{"compound": "Sc2PdGa3", "space_group": "P3m1", "method": "OFR2", "calculated electronic band gap [eV]": 0.00}
{"compound": "LiKSi2O5", "space_group": "P2_1", "method": "GW (G0W0 from r²SCAN)", "calculated electronic band gap [eV]": 8.52}
{"compound": "In3FrCl8", "space_group": "P-3m1", "method": "HSE", "calculated electronic band gap [eV]": 3.43}
{"compound": "In4Se3S", "space_group": "Pmn2_1", "method": "HSE", "calculated electronic band gap [eV]": 1.21}
{"compound": "TiCl3", "system": "two-dimensional structure, +4% uniaxial strain along a shortest lattice vector", "method": "GGA-PBEsol", "calculated electronic band gap [eV]": 0.00}
{"compound": "AgCs5As2", "space_group": "R-3m", "method": "PBEsol+D3(BJ)", "calculated electronic band gap [eV]": 0.76}
{"compound": "BaAs2Nb2O9", "space_group": "I4/mmm", "method": "HSE06+D3(BJ)", "calculated electronic band gap [eV]": 2.27}
{"compound": "gamma'-MoBi2O6", "method": "PBE0", "calculated electronic band gap [eV]": 4.77, "experiment": "MoBi2O6 (Pca21): band gap = 2.8 eV"}
{"compound": "Hg2Zn3S2Se3", "space_group": "R3m", "method": "HSE", "calculated electronic band gap [eV]": 0.87}
{"compound": "AlGa5N2Sb4", "space_group": "P3m1", "system": "on the lattice of Ga5AlN2As4", "method": "DFT-LDA", "calculated electronic band gap [eV]": 0.00}
{"compound": "IrMnZr2", "space_group": "P4/mmm", "method": "r²SCAN", "calculated electronic band gap [eV]": 0.00}
{"compound": "C12H16O3", "space_group": "P-1", "method": "HSE", "calculated electronic band gap [eV]": 3.77}
{"compound": "RbSi", "space_group": "P-43n", "method": "HSE", "calculated electronic band gap [eV]": 1.92}
{"compound": "Cu4Ge2SeSTe4", "space_group": "Cm", "method": "GGA-PBEsol", "calculated electronic band gap [eV]": 0.00}
{"compound": "BiCsTe2", "space_group": "R-3m", "method": "HSE", "calculated electronic band gap [eV]": 1.59}
{"compound": "GeMg4SeTe4", "space_group": "I4/mmm", "system": "at 4 GPa", "method": "HSE", "calculated electronic band gap [eV]": 1.09}
{"compound": "SnScO2F", "space_group": "P4mm", "method": "HSE", "calculated electronic band gap [eV]": 3.00}
{"compound": "CuTl2NaF8", "space_group": "P-1", "method": "HSE", "calculated electronic band gap [eV]": 0.00}
{"compound": "MgB4", "space_group": "Pnma", "method": "HSEsol", "calculated electronic band gap [eV]": 0.68}
{"compound": "Sr5Au2N2", "space_group": "C2/m", "method": "HSE", "calculated electronic band gap [eV]": 0.00}
{"compound": "WMnSrBaO6", "space_group": "F-43m", "method": "r²SCAN+U", "calculated electronic band gap [eV]": 2.18}
{"compound": "hexagonal ZnTe", "space_group": "P6_3mc", "system": "+1.5% biaxial strain in the (10-10) plane, other dimensions held", "method": "HSE", "calculated electronic band gap [eV]": 2.05, "experiment": "ZnTe (P63mc): band gap = 2.3 eV (nanostructure, micro-photoluminescence of single nanowires at room temperature)"}
{"compound": "In4Sr4Ba3", "space_group": "Immm", "method": "r²SCAN", "calculated electronic band gap [eV]": 0.00}
{"compound": "Mn2Zn9Cd4Ge3S18", "space_group": "P3m1", "method": "HSE", "calculated electronic band gap [eV]": 1.58}
{"compound": "pyrite-type SnO2", "space_group": "Pa-3", "method": "HSE", "calculated electronic band gap [eV]": 2.65, "experiment": "SnO2 (phase not stated): band gap = 3.6 eV (macroscopic bulk)"}
{"compound": "NaTe", "space_group": "C2/m", "method": "LC-ωPBE", "calculated electronic band gap [eV]": 5.89}
{"compound": "In2TlK3Cl6", "space_group": "C2/m", "method": "HSE", "calculated electronic band gap [eV]": 3.91}
{"compound": "PuRbBr6", "space_group": "C2/m", "method": "r²SCAN+rVV10", "calculated electronic band gap [eV]": 0.28}
{"compound": "Li3HF2", "space_group": "C2/c", "method": "GGA-PBEsol", "calculated electronic band gap [eV]": 6.13}
{"compound": "Y5In6", "space_group": "Immm", "method": "r²SCAN", "calculated electronic band gap [eV]": 0.00}
{"compound": "SnCu2SeS2", "space_group": "Cmc2_1", "method": "HSE", "calculated electronic band gap [eV]": 0.60}
{"compound": "NpIn2HgBr6", "space_group": "R3", "method": "HSE", "calculated electronic band gap [eV]": 1.50}